double perovskite Ca₂MgO₆W / DFT (r2SCAN) / ion-clamped dielectric constant: 4.08 / ionic dielectric constant: 15.1 / real part of the refractive index: 2.02 / linear birefringence: 0.028 / normal-incidence reflectance below the band gap: 0.114 / electronic polarizability: 14.0 Å³ per formula unit
cubic BaSnO3 [Pm-3m] / DFT (r2SCAN) / ion-clamped dielectric constant: 4.35 / lowest optic-mode frequency ω_opt,min: 132 1/cm / maximum zone-center phonon frequency with LO-TO splitting: 710 1/cm; vs experiment: electronic permittivity 3.3 (single crystal, 298 K, flux-grown)
F₈MgSrZn₂ [Cmmm] / hybrid DFT (HSE06) / ion-clamped dielectric constant: 2.12 / real part of the refractive index: 1.46 / linear birefringence: 0.040 / normal-incidence reflectance below the band gap: 0.034 / electronic polarizability: 10.1 Å³ per formula unit
BaCaTi2O6 [Amm2] / DFT (r2SCAN) / ion-clamped dielectric constant: 4.82 / ionic dielectric constant: 26.9 / real part of the refractive index: 2.20 / linear birefringence: 0.150 / normal-incidence reflectance below the band gap: 0.140 / electronic polarizability: 17.0 Å³ per formula unit
Sr2AgZnF8 [P-1] / r²SCAN and HSE06 (remark: has imaginary modes) / ion-clamped dielectric constant: 2.33 / real part of the refractive index: 1.53 / linear birefringence: 0.129 / normal-incidence reflectance below the band gap: 0.044 / electronic polarizability: 13.2 Å³ per formula unit / highest polar longitudinal optical phonon frequency: 500 1/cm
Au₅O₂Rb₇ [Immm] / DFT (r2SCAN) / ion-clamped dielectric constant: 4.28 / ionic dielectric constant: 4.93 / real part of the refractive index: 2.07 / linear birefringence: 0.096 / normal-incidence reflectance below the band gap: 0.121 / electronic polarizability: 54.7 Å³ per formula unit
Cd4ZnS5 [R3m] / DFT (r2SCAN) / ion-clamped dielectric constant: 5.51 / wavenumber of the lowest optical phonon at the Γ point: 29 1/cm / frequency of the highest phonon mode: 329 1/cm
AlNb3(PO4)6 [R3] / hybrid DFT (HSE06) / ion-clamped dielectric constant: 3.04 / real part of the refractive index: 1.74 / linear birefringence: 0.034 / normal-incidence reflectance below the band gap: 0.074 / electronic polarizability: 45.5 Å³ per formula unit
Al₄O₉Sr₃ [P1̄] / DFT (r2SCAN) / ion-clamped dielectric constant: 2.81 / ionic dielectric constant: 5.47 / real part of the refractive index: 1.68 / linear birefringence: 0.007 / normal-incidence reflectance below the band gap: 0.064 / electronic polarizability: 20.7 Å³ per formula unit
double perovskite Sr2AlTaO6 [Fm-3m] / r²SCANh / ion-clamped dielectric constant: 3.87 / wavenumber of the lowest optical phonon at the Γ point: 56 1/cm / maximum zone-center phonon frequency with LO-TO splitting: 881 1/cm
cubic CaO₆Sr₂W / hybrid DFT (HSE06) / ion-clamped dielectric constant: 3.80 / real part of the refractive index: 1.95 / linear birefringence: 0.000 / normal-incidence reflectance below the band gap: 0.104 / electronic polarizability: 16.3 Å³ per formula unit
AuTe₂Y [Cm] / r²SCAN and r²SCAN+rVV10 / ion-clamped dielectric constant: 11.7 / ionic dielectric constant: 6.46 / real part of the refractive index: 3.42 / linear birefringence: 0.373 / normal-incidence reflectance below the band gap: 0.299 / electronic polarizability: 21.6 Å³ per formula unit
Rb2PbCr2O8 [R-3m] / hybrid DFT (HSE06) / ion-clamped dielectric constant: 3.44 / real part of the refractive index: 1.86 / linear birefringence: 0.192 / normal-incidence reflectance below the band gap: 0.090 / electronic polarizability: 22.4 Å³ per formula unit
Al₂O₄Sr [Ama2] / hybrid DFT (HSE06) / ion-clamped dielectric constant: 2.68 / real part of the refractive index: 1.64 / linear birefringence: 0.007 / normal-incidence reflectance below the band gap: 0.058 / electronic polarizability: 8.25 Å³ per formula unit; vs experiment: Al2O4Sr (P21): refractive index 1.663 (at 589 nm, greatest principal value)
Ca₂Ge₇O₁₆ [P4̄b2] / hybrid DFT (HSE06) / ion-clamped dielectric constant: 3.15 / wavenumber of the lowest optical phonon at the Γ point: 41 1/cm / maximum zone-center phonon frequency with LO-TO splitting: 901 1/cm
CaFeOS [P6₃mc] / hybrid DFT (HSE06) / ion-clamped dielectric constant: 5.04 / real part of the refractive index: 2.24 / linear birefringence: 0.289 / normal-incidence reflectance below the band gap: 0.147 / electronic polarizability: 9.32 Å³ per formula unit
In2Cr3F8 [P-1] / r²SCAN+U+rVV10 and HSE06 / ion-clamped dielectric constant: 3.45 / ionic dielectric constant: 4.04 / real part of the refractive index: 1.86 / linear birefringence: 0.451 / normal-incidence reflectance below the band gap: 0.090 / electronic polarizability: 23.5 Å³ per formula unit
AsCrS [P2₁3] / hybrid DFT (HSE06) / ion-clamped dielectric constant: 12.2 / real part of the refractive index: 3.50 / linear birefringence: 0.000 / normal-incidence reflectance below the band gap: 0.309 / electronic polarizability: 9.93 Å³ per formula unit
MgTe [P4₂/mnm] / r²SCAN and r²SCAN+rVV10 / ion-clamped dielectric constant: 4.76 / ionic dielectric constant: 2.26 / real part of the refractive index: 2.18 / linear birefringence: 0.000 / normal-incidence reflectance below the band gap: 0.138 / electronic polarizability: 9.23 Å³ per formula unit
AlSnO(BO3) [Pnma] / DFT (r2SCAN) / ion-clamped dielectric constant: 4.05 / ionic dielectric constant: 7.70 / real part of the refractive index: 2.01 / linear birefringence: 0.172 / normal-incidence reflectance below the band gap: 0.113 / electronic polarizability: 9.58 Å³ per formula unit
cubic YOF [F-43m] / hybrid DFT (HSE06) / ion-clamped dielectric constant: 3.18 / real part of the refractive index: 1.78 / linear birefringence: 0.000 / normal-incidence reflectance below the band gap: 0.079 / electronic polarizability: 3.92 Å³ per formula unit; vs experiment: YOF (orthorhombic): refractive index 1.76 (at 589 nm)
CoO [R-3m] / r²SCAN+U and HSE06 / ion-clamped dielectric constant: 4.91 / ionic dielectric constant: 8.75 / real part of the refractive index: 2.22 / linear birefringence: 0.012 / normal-incidence reflectance below the band gap: 0.143 / electronic polarizability: 2.61 Å³ per formula unit; vs experiment: CoO (Fm-3m): electronic permittivity 5.3 (experimental column of Table I), refractive index 2.3 (at 589 nm)
GaO₃Sc [P6₃cm] / DFT (r2SCAN) / ion-clamped dielectric constant: 4.17 / wavenumber of the lowest optical phonon at the Γ point: 115 1/cm / maximum zone-center phonon frequency with LO-TO splitting: 734 1/cm / mean infrared-active phonon frequency: 313 1/cm
K3LuV2O8 [P-3m1] / hybrid DFT (HSE06) / ion-clamped dielectric constant: 3.08 / real part of the refractive index: 1.75 / linear birefringence: 0.005 / normal-incidence reflectance below the band gap: 0.075 / electronic polarizability: 21.8 Å³ per formula unit